Computed values

r²SCAN+rVV10 with HSE06 band edges run on CuAu-I ordered InGaAs2 in P-4m2, As on In's site (remark: further charges may be stable) finished: transition level above valence band (+2/+1) = 0.23 eV, transition level below conduction band (+2/+1) = 0.47 eV, transition level above valence band (+1/0) = 0.59 eV, transition level below conduction band (+1/0) = 0.12 eV
r²SCAN+rVV10 run on CrSCl in Pmmn, sheet, 1 layer finished: cleavage energy = 0.26 J/m²
r²SCAN+rVV10 run on C3HClS3 in P21/c, monoclinic finished: mean Bader charge (C) = -0.31 e, mean Bader charge (H) = 0.16 e, mean Bader charge (S) = 0.31 e, mean Bader charge (Cl) = -0.17 e
DFT-r2SCAN run on wurtzite BeO in P63mc, vacancy of Be next to a vacancy of Be (remark: v_Be–v_Be(+2) can rearrange into a lower defect; v_Be–v_Be can rearrange into a lower defect) finished: binding energy (positive if they attract) (v_Be(+1) + v_Be(+1) → v_Be–v_Be(+2)) = -0.49 eV
MACE-MPA-0 (machine-learned potential) run on Cs4K3RbCd8Sb4As4 in P1 finished: energy of formation = -0.41 eV per atom
DFT-r2SCAN run on gamma-copper(II) molybdate finished: mean on site force constant (Cu) = 198 N/m, mean on site force constant (Mo) = 751 N/m, mean on site force constant (O) = 247 N/m
DFT-HSE06 run on zircon-type hafnium orthosilicate, N–P complex (N_O–P_Si) finished: transition level above valence band (+2/+1) = 0.97 eV, transition level below conduction band (+2/+1) = 6.27 eV, transition level above valence band (+1/0) = 1.69 eV, transition level below conduction band (+1/0) = 5.55 eV, transition level above valence band (0/-2) = 6.19 eV, transition level below conduction band (0/-2) = 1.05 eV
DFT-r2SCAN run on HfZnF6 in R-3, rhombohedral finished: field gradient Vzz (Zn) = -0.26 ×10²¹ V/m², field gradient's asymmetry (Zn) = 0.00, quadrupole coupling size (Zn) = 0.774 MHz, highest NQR line (Zn) = 0.232 MHz, field gradient Vzz (Hf) = -1.32 ×10²¹ V/m², field gradient's asymmetry (Hf) = 0.00
DFT-r2SCAN run on RhBa3O5 in P4/mbm, tetragonal finished: Curie temperature = 39 K, mean field temperature = 50 K, Curie Weiss temperature = 50 K, magnon bandwidth = 17 meV, spin wave stiffness = 55 meV Å², exchange stiffness = 0.41 pJ/m
DFT-r2SCAN run on Na2HfSi2O7 in P-1 finished: shear modulus = 39.1 GPa, Young's modulus = 96.8 GPa, Poisson ratio = 0.24, density = 4.39 g/cm³, hydrostatic bulk modulus = 45.0 GPa, universal anisotropy index = 7.0
r²SCAN+rVV10 run on single-layer GaSe in contact with Ti(10-11) (remark: the sheet didn't stay whole) finished: unrelaxed work of separation = 4.593 J/m², spacing = 1.825 Å, work function of the contact = 4.264 eV, change of vacuum level on adding the sheet = 0.717 eV
DFT-r2SCAN run on Ag2In2SnS6 in C2/m finished: field gradient Vzz (Sn) = 1.72 ×10²¹ V/m², field gradient's asymmetry (Sn) = 0.83
r²SCAN+SOC run on C13H19NO5 in P21, monoclinic finished: valence spin splitting = 0.00 meV, conduction spin splitting = 1 meV
DFT-r2SCAN run on GaAg3Mg6 in P21/m, monoclinic finished: resistivity times mean free path along worst axis = 16.2 ×10⁻¹⁶ Ω m²
DFT-r2SCAN run on SnMnCo2 in Fm-3m, cubic finished: mean linear thermal expansion at 300 K = 11.5 ppm/K, mean linear thermal expansion from 300 to 1000 K = 12.6 ppm/K, fully quasi harmonic thermal expansion at 300 K = 12.4 ppm/K, electrons part of thermal expansion = 0.4 ppm/K, mean Gruneisen parameter at 300 K = 1.92, thermal pressure at 300 K = 5.6 MPa/K
SevenNet-l3i5 (machine-learned potential) run on AlMg2Y3 in P4/mmm, tetragonal finished: energy of formation = -0.24 eV per atom
r²SCAN+rVV10 run on C5H16NO5P in P-1, triclinic finished: shear modulus = 6.3 GPa, Young's modulus = 16.9 GPa, Poisson ratio = 0.33, density = 1.51 g/cm³, hydrostatic bulk modulus = 13.2 GPa, universal anisotropy index = 4.2
DFT-r2SCAN run on Sr2AgAu3 in Cm finished: absorption of a small sphere in water (400 to 700 nm) = 26 μm²/μm³, absorption of a small sphere in water (700 to 1350 nm) = 11 μm²/μm³
DFT-r2SCAN run on Ga2ScY2 in C2/m, monoclinic finished: site moments (Sc) = 0.12 μB
revM11 run on CaMgPO4F in C2/c finished: calculated band gap = 13.54 eV
rev-vdW-DF2 run on FeTeCl7 in P1, triclinic, at 2 gigapascals finished: volume = 24.8 Å³ per atom [experimental value: FeTeCl7 (P1) at ambient pressure: volume 29.35 Å³/atom (diffraction)]
DFT-r2SCAN run on Ru2La2Ca3 in C2/m, monoclinic, 99Ru Mössbauer spectroscopy finished: isomer shift against Ru metal (Ru) = -0.02 mm/s, quadrupole coupling (Ru) = -0.56 mm/s, field gradient Vzz (Ru) = -7.24 ×10²¹ V/m², field gradient's asymmetry (Ru) = 0.71
PET-OMAD-S (machine-learned potential) run on SnCdPbSe3 in P3m1, trigonal finished: bulk modulus = 55 GPa
DFT-r2SCAN run on Li3TlN4O12 in R32, rhombohedral finished: electron mass (in the ab plane) = 7.4 m_e, electron mass (along c) = 12 m_e